Crystal  Space group  Method  Remark  Pugh ratio (K/G)  Compressional wave velocity [km/s]  Shear sound velocity [km/s]  Mean sound velocity v$_{m}$ [km/s]  Debye temperature T$_{D}$ [K]  Theoretical minimum κ$_{L}$ [W m-1 K-1]  expt.
Co4SnSe8  F-43m  r2SCAN  -  2.14  4.27  2.29  2.56  276  0.65  -
Ca5Al2Sb6  Pbam  r2SCAN+rVV10  -  1.61  4.33  2.52  2.80  272  0.55  longitudinal speed of sound 4.1 km/s (polycrystal, 300 K, ultrasonic), transverse speed of sound 2.4 km/s (polycrystal, 300 K, ultrasonic)
VPt$_{8}$  No. 139  r2SCAN  metallic, and in good metals electrons carry most of the heat  3.07  4.44  2.12  2.38  288  0.79  -
CaScAu$_{2}$  No. 123  r2SCAN  metallic, and in good metals electrons carry most of the heat  2.73  3.52  1.75  1.96  210  0.51  -
Ba$_{2}$Sr$_{6}$PdPt  No. 225  r2SCAN  metallic, and in good metals electrons carry most of the heat  1.78  2.97  1.68  1.87  155  0.27  -
Sc$_{2}$NiSn$_{6}$  No. 65  r2SCAN  metallic, and in good metals electrons carry most of the heat  1.66  4.33  2.50  2.78  293  0.65  -
Y$_{2}$ScAuO  No. 123  r2SCAN  metallic, and in good metals electrons carry most of the heat  1.82  4.93  2.78  3.09  343  0.81  -
C$_{6}$H$_{16}$ClN  No. 159  r2SCAN+rVV10  -  3.65  3.90  1.75  1.97  290  1.0  -
Y3Co7Cu2  R-3m  r2SCAN  metallic, and in good metals electrons carry most of the heat  4.50  4.57  1.89  2.14  259  0.77  -
Fe$_{3}$As  No. 221  r2SCAN  metallic, and in good metals electrons carry most of the heat  2.38  5.50  2.85  3.19  407  1.1  -
C10H10LiNO3  C2  r2SCAN+rVV10  -  2.62  3.99  2.01  2.25  321  1.0  -
Y$_{2}$MgCoC  No. 123  r2SCAN  metallic, and in good metals electrons carry most of the heat  1.57  5.76  3.38  3.75  418  0.98  -
Y$_{3}$CuGa$_{3}$Sn$_{2}$  No. 189  r2SCAN  metallic, and in good metals electrons carry most of the heat  1.91  4.36  2.42  2.69  287  0.65  -
SrNiPt  No. 194  r2SCAN  metallic, and in good metals electrons carry most of the heat  2.17  3.94  2.11  2.35  251  0.58  -
Co$_{5}$Ga$_{3}$  No. 65  r2SCAN  metallic, and in good metals electrons carry most of the heat  2.14  5.88  3.16  3.52  464  1.3  -
MoRh$_{6}$Zn$_{5}$  No. 65  r2SCAN  metallic, and in good metals electrons carry most of the heat  2.65  5.43  2.72  3.05  381  1.1  -
Ba2Pt  P-3m1  r2SCAN+rVV10  metallic, and in good metals electrons carry most of the heat  2.57  2.04  1.03  1.16  97  0.18  -
La$_{3}$VO$_{5}$(OH)$_{3}$  No. 11  r2SCAN+U  -  2.29  5.34  2.80  3.14  402  1.1  -
anorthite (CAS2)  No. 2  r2SCAN  -  2.06  7.32  3.97  4.43  564  1.5  longitudinal speed of sound 7.05 km/s (Ca-feldspar), transverse speed of sound 3.85 km/s (plagioclase, polycrystal), Debye temperature 546 K (298 K, from elastic constants)
LaScTe$_{2}$  No. 160  r2SCAN+rVV10  metallic, and in good metals electrons carry most of the heat  1.85  4.17  2.34  2.60  251  0.52  -
BaBi$_{2}$Ga$_{2}$O$_{7}$  No. 5  r2SCAN  -  1.77  3.33  1.89  2.10  239  0.58  -
Sc$_{3}$Cu$_{2}$Zn$_{9}$  No. 71  r2SCAN  metallic, and in good metals electrons carry most of the heat  2.66  4.74  2.37  2.66  317  0.85  -
orthorhombic yttrium trifluoride  No. 62  r2SCAN  -  2.21  6.23  3.31  3.70  482  1.4  -
CaY$_{2}$Zn$_{6}$  No. 191  r2SCAN  metallic, and in good metals electrons carry most of the heat  1.69  4.55  2.62  2.91  317  0.73  -